Simulation summary

Ga2Al3As5 [C2, monoclinic], neutral As antisite on the Al site (site 2 of 2), 40-site supercell, all Δμ = 0 relative to the elemental phases by MACE-MPA-0 (machine-learned potential) → formation energy 1.82 eV
MnCo3B2 [Fmm2], (110) surface, 7.2 Å film by HSE06 → work function 4.20 eV
GeVSe4 [P2/m, monoclinic] by r2SCAN+rVV10 → states at the Fermi level per eV per atom of its element (Ge 4s) 0.074, states at the Fermi level per eV per atom of its element (Ge 4p) 0.062, states at the Fermi level per eV per atom of its element (V 3d) 1.42, states at the Fermi level per eV per atom of its element (Se 4p) 0.38
Ba4CdRe2O12 [R3m, rhombohedral] by r²SCAN → electron mass (in the ab plane) 1.9 m_e, electron mass (along c) 16 m_e
L12 FePt3 [Pm-3m, cubic], +0.8% axial strain in the [111] direction by GGA-PBEsol (remark: not the ground state) → density of states within about 0.2 eV of the Fermi level 1.196 states/eV per atom, mean Fermi velocity 3.040 10⁵ m/s, spin polarisation near the Fermi level -42.88 %, largest spin moment on one atom 3.202 μB, energy relative to the unstrained cell 0.863 meV/atom, uniaxial stress, positive in tension 2.484 GPa [experiment: unstrained FePt3 (Pm-3m): ordered moment 3.3 μB (for Fe, neutron diffraction)]
MnOsSb2O6 [P21/c] by r2SCAN+U → electrons per atom (filled shells, Mn 3d) 5.2, band centre from the valence band top (filled shells, Mn 3d) -3.97 eV, electrons per atom (filled shells, Os 5d) 5.7, band centre from the valence band top (filled shells, Os 5d) -3.63 eV, electrons per atom (filled shells, Sb 5s) 1.6, band centre from the valence band top (filled shells, Sb 5s) -7.26 eV
LaNiTeO6 [C2, monoclinic] by r2SCAN+U and HSE06 → highest polar longitudinal frequency 741 cm-1
NaCaIrH6 [F-43m, cubic] by r²SCAN → vibrational free energy (50 K) 152 meV/atom, vibrational free energy (100 K) 151 meV/atom, vibrational free energy (200 K) 144 meV/atom, vibrational free energy (298 K) 132 meV/atom, vibrational free energy (600 K) 72 meV/atom, vibrational free energy (1000 K) -50 meV/atom
aluminum yttrium silicon boron oxide glass (Al0.54Y0.24Si0.17B0.05O1.585) by r2SCAN+rVV10 (remark: a learned potential made the glass) → mean Born charge (Al) 2.76 e, mean Born charge (B) 2.26 e, mean Born charge (O) -1.90 e, mean Born charge (Si) 3.14 e, mean Born charge (Y) 3.64 e
BaPdCl6 [C2/c, monoclinic] by r2SCAN+rVV10 shifted to the HSE06 gap → refractive index at long wavelengths 2.19, electronic permittivity 4.78, refractive index at 589 nm 2.47, birefringence at long wavelengths 0.084, birefringence at 589 nm 0.232, onset of direct absorption at 1 per μm 2.49 eV
Ba6PdPt2Ag [R3] by r²SCAN (remark: metallic, and in good metals electrons carry most of the heat) → bulk over shear modulus 2.43, longitudinal sound speed 2.51 km/s, transverse sound speed 1.29 km/s, mean sound speed 1.45 km/s, Debye temperature 125 K, minimum lattice thermal conductivity 0.24 W/(m K)
ZrPd4Au7 [P-1, triclinic] by r²SCAN → mean Bader charge (Zr) 1.90 e, mean Bader charge (Pd) -0.09 e, mean Bader charge (Au) -0.22 e
Cu2CdSnTe3S (11-1) [Cm, monoclinic], Cu-terminated, with Te beneath, from the bulk band edges by HSE06 → surface ionization energy 5.65 eV
LaRhPb [P-62m, hexagonal] by r²SCAN → states at the Fermi level per eV per atom of its element (La 5d) 0.96, states at the Fermi level per eV per atom of its element (La 4f) 0.14, states at the Fermi level per eV per atom of its element (Rh 4d) 0.63, states at the Fermi level per eV per atom of its element (Pb 6s) 0.023, states at the Fermi level per eV per atom of its element (Pb 6p) 0.92
RbTmP4O12 [P2_1/c, monoclinic], small hole polaron by r²SCAN → trapping energy 1.06 eV, level above valence band 2.58 eV, distortion energy 1.52 eV
Cs4FeO4 [P2_1/c, monoclinic] by r2SCAN+U → formation energy -1.51 eV/atom
YCoSi2 [Cmcm, orthorhombic] by r²SCAN → volume 16.1 Å³/atom
Ge2SSe3 [Cm, monoclinic], -3.6% biaxial (001) strain at constant perpendicular cell length by rVV10 → lowest optical phonon at the zone centre (negative if imaginary) 67.01 cm⁻¹
K4ZrTe4 [P4_2/nmc, tetragonal] by r2SCAN+SOC → valence spin splitting 0.00 meV, valence spin splitting coefficient α 0.00 eV Å, conduction spin splitting 0.00 meV, conduction spin splitting coefficient α 0.00 eV Å
zinc-blende boron monophosphide by HSE06+D3 → volume 11.3 Å³/atom [experiment: volume 11.77 Å³/atom (diffraction)]
Zn3GaAl [P6_3mc, hexagonal] by GGA-PBEsol → computed band gap 0.00 eV
Nb2PdSe6 [C2/m] by r2SCAN+DMFT at 600 K with a fixed double counting → magnetic ions' share of the states at the poorer edge of the gap by DMFT, taken as 0 if there is no gap or a wide band sets it 0.00 %
Au2InBi [P4/mmm, tetragonal], -2.25% strain along [100], no Poisson relaxation by HSEsol (remark: doubtful: the k-mesh, or the interpolation on it, may be too coarse) → density of states within about 0.2 eV of the Fermi level 0.392 states/eV per atom, mean Fermi velocity 10.24 10⁵ m/s, energy relative to the unstrained cell 3.028 meV/atom, uniaxial stress, positive in tension -1.846 GPa
Li9Sc26Ru18 [Cm] by MS2 → volume 18.5 Å³/atom